B3PW91 gives GeSi2 (P-3m1) (at 2 GPa) a theoretical band gap of 1.56 eV.

DFT-PBEsol gives Ta₂VB₄ (Immm, #71) (remark: without LO-TO splitting) a maximum zone-center phonon frequency (no LO-TO splitting) of 935 cm^-1.

DFT-r2SCAN predicts that Sr₂O(CN₂) (R3̄m, #166) has a strontium electric field gradient (Vzz) of 3.06 ×10²¹ V/m², an EFG asymmetry (Sr) of 0.00, a Sr quadrupolar coupling magnitude of 22.6 MHz, a highest zero-field quadrupole resonance frequency of the Sr nuclei of 3.76 MHz, a carbon electric field gradient (Vzz) of -4.14 ×10²¹ V/m² and an EFG asymmetry (C) of 0.00.

r2SCAN+SOC gives conduction electrons in KBe₂(BO₃)F₂ (R3̄c, #167) a maximum power factor divided by relaxation time at 300 K of 3.2 ×10¹⁰ W/(m K² s), a maximum power factor divided by relaxation time at 600 K of 9.6 ×10¹⁰ W/(m K² s) and a maximum power factor divided by relaxation time at 900 K of 18 ×10¹⁰ W/(m K² s).

r2SCAN+U gives La₂CuPtO₆ (P2₁/c, #14) a lanthanum electric field gradient (Vzz) of -11.0 ×10²¹ V/m², an EFG asymmetry (La) of 0.72, a La quadrupolar coupling magnitude of 54.6 MHz, a highest zero-field quadrupole resonance frequency of the La nuclei of 11.1 MHz, a copper electric field gradient (Vzz) of 21.3 ×10²¹ V/m² and an EFG asymmetry (Cu) of 0.03.

DFT-r2SCAN predicts that a Na–Mg defect pair (Na_{Cu}–Mg_{Cu}) in Cu₂O (Pn3̄m, #224) (remark: the host may rearrange around Mg_Cu–Na_Cu(-1); the host may rearrange around Mg_Cu(-1)) has a complex binding energy (positive if bound) for Mg_{Cu} (q = -1) + Na_{Cu} (q = 0) -> (Mg_{Cu}–Na_{Cu}) (q = -1) of 0.76 eV.

r2SCAN+U+rVV10 predicts that KFe₃Cl₁₂ (R3c, #161) has a site-projected magnetic moment of Fe of 3.73 μ_B.

r2SCAN+rVV10 gives P21 HfZrO4(001) on Im-3m Mo(100) (remark: this method missed its lab check) a cross-plane DC dielectric constant of the film of 19.8.

DFT-r2SCAN gives ordered BeGe₀.₅Si₀.₅N₂ (I4̄2m, #121) a density of 4.14 g cm⁻³, a decomposition energy (negative if stable) of 6 meV atom⁻¹ and a cohesion energy of 5.47 eV per atom.

a hybrid's calculation of manganese's light (HSE06 ΔSCF on r2SCAN+U's structure, scaled to measurement) predicts that AgZn₃InS₅ (P1, #1) has an Eem(Mn²⁺) of 2.018 eV.

PET-OMAD-S (machine-learned potential) gives ordered Ga₀.₅Al₀.₅P (P2/m, #10) a GH of 39.00 GPa, a Hill Young's modulus EH of 99.51 GPa, a ν (Hill average) of 0.276, a calculated Vickers hardness (empirical relation) of 5.890 GPa, a longitudinal wave speed cL in a polycrystal of 6.269 km s⁻¹ and an aggregate shear-wave velocity VS of 3.489 km s⁻¹.

DFT-r2SCAN gives the a-Zr₀.₈La₀.₂O₁.₆₃N₀.₁₈/GaN heterojunction (remark: a learned potential made the glass) a density of the dielectric of 5.471 g cm⁻³ and an optical permittivity of the dielectric of 4.767.